r2SCAN+rVV10 run on NiMnSe₂ (nickel manganese selenide) [P4̄m2] finished: cell volume per atom = 20.8 Å3/atom
DFT-r2SCAN run on Ba3Sr4O7 [Immm] finished: calculated electronic band gap = 2.88 eV
DFT-r2SCAN run on TiTa4W3 [R3m] finished: heat of formation = -0.03 eV/atom
r2SCAN with HSE06 band edges run on TiB2 on c-BN(001) (remark: this method failed its lab check) finished: Φ_Bn = 2.52 eV, Φ_Bp = 3.26 eV
CAM-B3LYP run on ordered CaSe₀.₂₅Te₀.₇₅ [Cmmm] finished: minimum optical phonon frequency ω_min at the Γ point (imaginary modes negative) = 65.60 1/cm
DFT-HSE06 run on anatase-type SnO₂ finished: calculated minimum direct energy gap = 3.87 eV, calculated E_gap with SO coupling = 3.39 eV, calculated minimum direct band gap with spin-orbit coupling = 3.87 eV; vs experiment: SnO2 (P42/mnm): band gap 3.6 eV (300 K, optical), band gap 3.59 eV
DFT-r2SCAN run on intermetallic K₃Ag [Fm3̄m] finished: interband part of Im ε(ω) at a photon energy of 0.5 eV = 21, interband part of Im ε(ω) at a photon energy of 0.75 eV = 29, interband part of Im ε(ω) at a photon energy of 1 eV = 32, interband part of Im ε(ω) at a photon energy of 1.25 eV = 16, interband part of Im ε(ω) at a photon energy of 1.5 eV = 6.8, interband part of Im ε(ω) at a photon energy of 2 eV = 1.6
r2SCAN+rVV10 run on C₂₄H₃₂I₆N₄Pb [P1̄] finished: energy above the hull (EAH) = 127 meV/atom, cohesive energy (E_coh) = 4.50 eV/atom, theoretical density = 2.78 g/cc, formation enthalpy with spin-orbit coupling = -0.156 eV/atom
r2SCAN+rVV10 shifted to the HSE06 gap run on K₂PaU₂S₆ (potassium protactinium uranium sulfide) [C2/m] finished: calculated absorption threshold measured from the band-gap energy = 0.02 eV, E_onset (direct absorption, α = 10/μm) = 0.98 eV, absorption coefficient at 589 nm from direct transitions = 14 per μm, η_max of an ideal 0.5 μm thick solar cell (direct transitions only) = 26.5 %
DFT-r2SCAN run on Ag2PbSiS2Se2 [Fmm2] finished: minimum optical phonon frequency ω_min at the Γ point (imaginary modes negative) = 21.85 1/cm
DFT-r2SCAN run on YCaON [P4/mmm] finished: valence-band hole effective mass within the ab plane = 0.30 m₀, hole effective mass along the c axis = 3.4 m₀
r2SCAN+D3(BJ) run on C₁₄H₈Se₂ [Pbca], P = 1 GPa finished: directionally averaged hole effective mass (harmonic mean) = 1.283 m₀
r2SCAN+U run on Co₂Mn₃O₈ (cobalt manganese oxide) [Pmn2₁], (110) surface plane, top layer O, then Mn (out of MnO), O (out of MnO₂), MnO (out of MnO₂), O (out of MnO), O and MnO finished: occupied surface-state energy referenced to the valence band top = 0.15 eV, energy of the lowest unoccupied surface state below the CBM = 0.41 eV, directionally averaged tensile surface stress = 0.4 N/m
r2SCAN+rVV10 run on C14H15ClN2O [P-1] finished: E(VB) − E(VB−1) = 0.02 eV
DFT-r2SCAN run on intermetallic LaMgNiGa₂ [Imm2] finished: absolute value of eQV_zz/h at the magnesium nucleus = 3.02 MHz, highest pure quadrupole resonance frequency of magnesium = 0.830 MHz, zz component of the Ni electric-field-gradient tensor in its principal axis system = 2.23 ×10²¹ V/m², asymmetry parameter η of the Ni EFG tensor = 0.56, absolute value of eQV_zz/h at the nickel nucleus = 8.75 MHz, highest pure quadrupole resonance frequency of nickel = 4.60 MHz
DFT-r2SCAN run on Ca₂ScOsO₆ (calcium scandium osmium oxide) [P2₁/c] finished: zz component of the Ca electric-field-gradient tensor in its principal axis system = -2.25 ×10²¹ V/m², asymmetry parameter η of the Ca EFG tensor = 0.05, absolute value of eQV_zz/h at the calcium nucleus = 2.22 MHz, highest pure quadrupole resonance frequency of calcium = 0.475 MHz, zz component of the Sc electric-field-gradient tensor in its principal axis system = -0.71 ×10²¹ V/m², asymmetry parameter η of the Sc EFG tensor = 0.34